Computed values

| crystal | symmetry | method | remark | result | experiment |
|---|---|---|---|---|---|
| HfPtS3Se | Cm | TM | doubtful: it includes the strain energy of another functional's geometry | formation energy -0.92 eV/atom | - |
| Eu2Mo3O12 | Pba2 | r²SCAN | - | volume 17.4 Å³/atom | volume 17.17 Å³/atom (300 K, diffraction) |
| silver gallium ditelluride | R3m | r2SCAN+rVV10 | metallic, and in good metals electrons carry most of the heat | bulk over shear modulus 4.30; longitudinal sound speed 3.22 km/s; transverse sound speed 1.36 km/s; mean sound speed 1.54 km/s; Debye temperature 146 K; minimum lattice thermal conductivity 0.34 W/(m K) | AgGaTe2 (I-42d): longitudinal speed of sound 2.99 km/s; AgGaTe2 (chalcopyrite, I-42d): Debye temperature 212 K |
| MgRu | P63/mmc | r²SCAN | - | density 6.05 g/cm³; energy above competing phases 289 meV/atom; cohesive energy 3.83 eV/atom; states at Fermi level 0.65 per eV per atom | - |